When Y3AuAl3Sn2 (P-62m) is calculated with r2SCAN, the elastic constant (C11) is 109 GPa, the elastic constant (C12) is 63.1 GPa, the elastic constant (C13) is 54.9 GPa, the elastic constant (C33) is 152 GPa and the elastic constant (C44) is 57.0 GPa.
We ran r2SCAN with HSE06 band edges on a Se self-interstitial (Se_i) in Ca3SeS2 (P-3m1, trigonal) (in the growth regime where the defect forms most readily) and found that its formation energy with Fermi level at valence band top (charge +2) is 1.59 eV and its formation energy with Fermi level at valence band top (charge +1) is 1.88 eV.
When Ag2SiF6 (C2/m, monoclinic) is calculated with r2SCAN, the electron mass (at 2° from c) is 0.51 m_e, the electron mass (along b) is 0.59 m_e and the electron mass (at 2° from the normal to the bc plane) is 0.61 m_e.
When CaPdAg4 (F-43m, cubic) ((111) plane strained biaxially by +1%, remaining dimensions unchanged) is calculated with SevenNet-l3i5 (machine-learned potential), the energy relative to the unstrained cell is 1.942 meV/atom and the mean in-plane stress, positive in tension is 1.516 GPa.
We ran r2SCAN on NiCu3 (Pm-3m, cubic) and found that its volume is 11 Å³ per atom.
We ran HSE03 on V4N2AsSb (P-6m2) (on the lattice of Ti4N2AsSb) and found that its calculated band gap is 0.0 eV.
We ran r2SCAN + SOC on BaZn2Sn2O7 (I4/mmm, tetragonal) and found that its valence spin splitting is 0.00 meV, its valence spin splitting coefficient α is 0.00 eV Å, its conduction spin splitting is 0.00 meV and its conduction spin splitting coefficient α is 0.00 eV Å.
We ran r2SCAN+rVV10 on Tl2LaAcS4 (P2/m) and found that its hole mass (normal to the ab plane) is 0.30 m_e, its hole mass (along b) is 0.58 m_e and its hole mass (along a) is 0.59 m_e.
We ran r2SCAN+rVV10 on Sr8PdCu2 (C2/m, monoclinic) and found that its nearest neighbours (Cu–Cu) is 2.43 Å, its nearest neighbours (Sr–Pd) is 2.95 Å and its nearest neighbours (Sr–Cu) is 3.12 Å.
When Al on Ge's site in orthorhombic ZnGeN2 (Pna21) (in equilibrium with the phases into which the crystal would decompose) is calculated with r2SCAN with HSE06 band edges (remark: further charges may be stable), the formation energy with Fermi level at valence band top (charge 0) is 2.24 eV and the formation energy with Fermi level at valence band top (charge -1) is 2.52 eV.
When a Li interstitial (Li_i) in Ir2S3 (Pbcn, orthorhombic) is calculated with r2SCAN with HSE06 band edges, the transition level above valence band (+1/0) is 1.73 eV and the transition level below conduction band (+1/0) is 0.05 eV.
We ran r2SCAN on the (100) surface of CaCuIn2 (Cmcm) (ending in CaCuIn2 over CaCuIn2) and found that its tensile surface stress averaged over directions is 0.9 N/m.
We ran r2SCAN + SOC on CaB2C2 (I4/mcm, tetragonal) (remark: The undoped crystal's own electrons and holes change the coefficient by 10 μV/K or more up to 10¹⁸ per cm³ at 600 K and up to 10¹⁹ at 900 K, and the second set's often at heavier doping and lower temperature too. Those values hang on the gap, and on giving electrons and holes the same relaxation time. r2SCAN usually makes a gap too narrow. HSE06 gives these bands a gap of 0.98 eV) and found that its undoped Seebeck coefficient (600 K) is 38 μV/K and its undoped Seebeck coefficient (900 K) is 6 μV/K.
We ran r2SCAN on SrMg2Cu9 (P6_3/mmc, hexagonal) and found that its interband ε2 (0.5 eV) is 135, its interband ε2 (0.75 eV) is 88, its interband ε2 (1 eV) is 44, its interband ε2 (1.25 eV) is 23, its interband ε2 (1.5 eV) is 14 and its interband ε2 (2 eV) is 9.5.
In the lab, SrO (Fm-3m) shows a volume of 17.18 Å³/atom (diffraction). In the lab, SrO (NaCl type, Fm-3m) shows a formation enthalpy of -592 kJ/mol (298 K). When SrO (P6_3/mmc, hexagonal) is calculated with a learned potential, on a structure that the potential relaxed and DFT didn't, the volume by a learned potential, on a structure that it relaxed and DFT didn't is 16.70 Å³ per atom, the formation energy by a learned potential, on a structure that it relaxed and DFT didn't is -2.981 eV per atom and the energy above rivals by a learned potential, on a structure that it relaxed and DFT didn't is 99 meV per atom.
We ran r2SCAN on SrNiSi (P4/nmm, tetragonal) (+1% isotropic strain within the (001) plane) and found that its lattice constant a is 4.023 Å, its lattice constant c is 8.810 Å, its density is 4.061 g/cm³, its mean distance to the nearest neighbour is 2.599 Å, its shortest distance from Sr to its first shell of neighbours is 3.226 Å and its longest distance from Sr to its first shell of neighbours is 3.291 Å.